## Ni3Sn (hexagonal, P63/mmc, 8 atoms per cell)
Lab-measured results
unit-cell volume: 103 Å³

## LiGaGe (hexagonal, P63mc, Z = 2)
Lab-measured results
unit-cell volume: 102 Å³

## FeSi (cubic, P213, 8 atoms per cell)
Lab-measured results
unit-cell volume: 91 Å³

## HgS (sphalerite, F-43m, Z = 4, 298 K)
Lab-measured results
unit-cell volume: 200 Å³

## KC3ON7H4 (P21, Z = 2, 153 K, diffraction)
Lab-measured results
unit-cell volume: 355 Å³

## Fe2O3 (Pna21, 40 atoms per cell, diffraction)
Lab-measured results
unit-cell volume: 422 Å³

## PbC5O5N2H4 (P21/c, Z = 4, 273 K, diffraction)
Lab-measured results
unit-cell volume: 700 Å³

## HgS (zincblende, F-43m, Z = 4)
Lab-measured results
unit-cell volume: 197 Å³

## ScAl2 (Fd-3m, 24 atoms per cell, powder XRD)
Lab-measured results
unit-cell volume: 436 Å³

## BPO4 (P3121, Z = 3, diffraction)
Lab-measured results
unit-cell volume: 171 Å³

## RhSb3 (unfilled skutterudite, Im-3, Z = 8, powder)
Lab-measured results
unit-cell volume: 787 Å³

## ZrB2 (hexagonal, P6/mmm, Z = 1)
Lab-measured results
unit-cell volume: 31 Å³